DFT results

DFT-PBEsol predicts that ordered Mg₀.₂₅Hg₀.₂₅Zn₀.₅Te in P3m1, No. 156 has a formation energy from the elements of -0.4 eV per atom.
DFT-r2SCAN gives La2Sc3Pt4 in P21/c a DOS at EF with SOC of 0.73 per eV per atom and an atomisation energy per atom including spin-orbit effects of 5.68 eV per atom.
DFT-r2SCAN gives amorphous Ni50B38W12 (remark: a learned potential made the glass) a harmonic heat capacity at 100 K of 0.174 J/(g K), a harmonic heat capacity at 150 K of 0.249 J/(g K), a harmonic heat capacity at 200 K of 0.301 J/(g K), a harmonic heat capacity at 250 K of 0.338 J/(g K), a harmonic heat capacity at 300 K of 0.363 J/(g K) and a harmonic heat capacity at 400 K of 0.395 J/(g K).
r2SCAN+U predicts that Sr₈Fe₂Ru₂O₁₃ in C2/m, No. 12 has a square root of the per-axis mean-square displacement (MSD) of Sr at 0 K of 0.039 Å, a square root of the per-axis mean-square displacement (MSD) of Fe at 0 K of 0.038 Å, a square root of the per-axis mean-square displacement (MSD) of Ru at 0 K of 0.033 Å and a square root of the per-axis mean-square displacement (MSD) of O at 0 K of 0.060 Å.
DFT-HSE06 predicts that Hf-site Ag (Ag_Hf) in amorphous hafnium-oxygen (33.3 at.% Hf and 66.7 at.% O) (mean over sites) (remark: this method failed its lab check; a learned potential made the glass) has an effective electron–electron correlation energy U (charge state -2) of 0.61 eV.
r2SCAN+rVV10 predicts that C₂H₂O₄·2H₂O in P2₁/c, No. 14 has a formation energy from the elements of -1.1 eV per atom. As measured, it has a formation enthalpy of -1426 kJ/mol for C2H6O6 (298 K, combustion calorimetry).
DFT-r2SCAN predicts that Y₂Ni₂Ag in P4/mbm, No. 127 has a CIELAB lightness L* of 82, an a* value of -1, a yellowness (b*) of 4 and a chroma C* of 4.
DFT-r2SCAN gives Bi_Si at the NiSi₂(001)/Si(001) interface (1.69×10¹⁴ per cm²) (remark: an idealized interface; this method failed its lab check) an energy for Si-site substitution in the NiSi₂ interior with respect to the main interfacial site of 1.62 eV.
HSE06 with spin–orbit coupling gives holes in SrMgP2O7 in P21/c (remark: The holes are so heavy that they may hop rather than move in bands, which the calculation assumes) a thermopower at 300 K for a doping level of 1e+18 cm⁻³ of 764 uV/K, a thermopower at 300 K for a doping level of 1e+19 cm⁻³ of 566 uV/K, a thermopower at 300 K for a doping level of 1e+20 cm⁻³ of 368 uV/K and a thermopower at 300 K for a doping level of 1e+21 cm⁻³ of 171 uV/K.
derived from diffusion Monte Carlo on cohesion (with LDA's fixed nodes) and from the RPA on formation and cohesion (on r2SCAN's orbitals) gives SrAl₄O₇ in C2/c, No. 15 a cohesive-energy deficit in the random-phase approximation (RPA) of 0.28 eV per atom.
r2SCAN+SOC predicts that Au₂AgCu₂Sn₂ in C2/m, No. 12 (remark: doubtful: it includes the strain energy of another functional's geometry) has a formation energy from the elements of 0.0 eV per atom.
r2SCAN+rVV10 shifted to the HSE06 gap predicts that Cs₂S in P6₃/mmc, No. 194 has a n(0) of 2.02, a high-frequency relative permittivity of 4.08, an index of refraction at 589 nm of 2.11, a long-wavelength refractive-index anisotropy of 0.082, a Δn(589 nm) of 0.097 and a reciprocal dispersive power of 15.
DFT-r2SCAN gives Cu2InS3 in Cc a formation energy from the elements of -0.5 eV per atom.
r2SCAN+U+rVV10 gives Bi₂Fe₂O₅ in P3̄, No. 147 an atomic volume of 14 Å3/atom.
DFT-r2SCAN gives the Ti 2p core level of Ruddlesden-Popper Sr2TiO4 in I4/mmm (reference: titanium, in space group 194) an EB referred to the valence-band maximum (VBM) of 455.25 eV, a chemical shift of the core level of 1.45 eV, a core-level shift in the initial-state approximation of -0.46 eV and a final-state screening contribution to the chemical shift of 1.92 eV.
MACE-MPA-0 (machine-learned potential) gives Mn₂Fe₅Zn in I4/mmm, No. 139 a VRH shear modulus G of 68.43 GPa, an aggregate Young's modulus Y (VRH) of 177.1 GPa, an elastic stiffness constant C11 of 180.9 GPa, an elastic stiffness constant C12 of 115.4 GPa, an elastic stiffness constant C13 of 126.4 GPa and an elastic stiffness constant C33 of 197.2 GPa.
DFT-r2SCAN predicts that CuNiCr4Se8 in F-43m has a principal EFG component Vzz at the Cu site of 0.00 ×10²¹ V/m², a principal EFG component Vzz at the Ni site of 0.00 ×10²¹ V/m², a principal EFG component Vzz at the Cr site of -0.28 ×10²¹ V/m², an EFG asymmetry parameter η at the Cr site of 0.00, an absolute value of the nuclear quadrupole coupling constant of chromium of 1.02 MHz and a Cr NQR frequency ν_NQR (highest line) of 0.512 MHz.
DFT-r2SCAN gives Au₇Bi₂ in R3̄m, No. 166 a width of the hyperbolic frequency range of 0.00 eV and a mean ε2 over 800–2500 nm (interband only, no Drude term) of 49.
r2SCAN+rVV10 gives a-In₀.₄₅Sn₀.₄W₀.₁₅Ox (remark: a learned potential made the glass) a density ρ of 6.78 g/cc.
r2SCAN+rVV10 gives ordered Sr₃Sb₁.₅P₀.₅ in P2₁/c, No. 14 a bulk/shear modulus ratio of 2.28, a speed of sound (longitudinal) of 3.56 km/s, a transverse acoustic velocity of 1.87 km/s, a Debye velocity of 2.09 km/s, a Debye temperature of 184 K and a minimum lattice thermal conductivity κ_min of 0.36 W/(m K).
DFT-HSE06 predicts that the (0 1 0) surface plane of SrHN in Pnma, No. 62 (5.8 Å film) has a theoretical bandgap energy of 1.6 eV.
r2SCAN+rVV10 gives tetragonal NbAs(101) deposited on cubic ZnTe(110) a shortest interfacial contact distance of 2.48 Å and an interface dipole potential step ΔV of 0.49 eV.
DFT-r2SCAN predicts that ordered Mg₁.₅Hg₀.₅Pt in P4/mmm, No. 123 has a ⟨V_Bader⟩(Mg) of 5.6 Å³, a ⟨V_Bader⟩(Pt) of 28.0 Å³ and a ⟨V_Bader⟩(Hg) of 29.9 Å³.
HSE06+BSE predicts that Zr₂HfS₂Se₄ in P3m1, No. 156 (-1.5% biaxial strain in the (0001) plane) has a median optical transition energy of 2.707 eV.
r2SCAN with spin–orbit coupling predicts that BaMg₂CrN₄ in Pmn2₁, No. 31 has a band gap Eg including spin-orbit coupling (r2SCAN) of 1.74 eV.
DFT-r2SCAN gives the (1 0 1) surface plane of Rb₂BiMoO₄(PO₄) in Ibca, No. 73 (top layer a half-occupied layer of O, then O, a half-occupied layer of O and Rb, from the bulk band edges) a VBM depth below vacuum of 6.7 eV.
DFT-r2SCAN gives Ca3YZr2N6 in C2/m a mean net atomic charge of Ca from Bader analysis of 1.44 e, a mean net atomic charge of Y from Bader analysis of 1.98 e, a mean net atomic charge of Zr from Bader analysis of 2.30 e and a mean net atomic charge of N from Bader analysis of -1.82 e.
DFT-r2SCAN gives Ba4Mg(CN2)4F2 in P21/c a modulus of rigidity of 25.6 GPa, a Young's modulus of 68.1 GPa, a Poisson's ratio of 0.33, a density ρ of 4.47 g/cc, a bulk modulus (K) of 67.5 GPa and a universal anisotropy factor AU of 1.2.
r2SCAN+rVV10 with HSE06 band edges predicts that Cd-site Ni (Ni_Cd) in chalcopyrite CdSiSb₂ (in the growth that favours it most) has a defect formation energy with EF halfway between the VBM and CBM of 1.65 eV.
DFT-r2SCAN gives NbIrGa in P6̄2m, No. 189 a modulus of rigidity of 104 GPa, a Young's modulus of 272 GPa, a Poisson's ratio of 0.30, a density ρ of 12.7 g/cc, a bulk modulus (K) of 227 GPa and a universal anisotropy factor AU of 0.07.
r2SCAN with spin–orbit coupling gives hole carriers in NH₄Ge₃O₄(BO₄) in P1̄, No. 2 (remark: The holes are so heavy that they may hop rather than move in bands, which the calculation assumes) a maximum PF/τ at 300 K of 2.2 ×10¹⁰ W/(m K² s), a maximum PF/τ at 600 K of 1.6 ×10¹⁰ W/(m K² s) and a maximum PF/τ at 900 K of 1.4 ×10¹⁰ W/(m K² s).
DFT-r2SCAN predicts that BaMgIn2Al in I-4m2 has a mean net atomic charge of Ba from Bader analysis of 1.21 e, a mean net atomic charge of Mg from Bader analysis of 1.39 e, a mean net atomic charge of In from Bader analysis of -1.37 e and a mean net atomic charge of Al from Bader analysis of 0.14 e.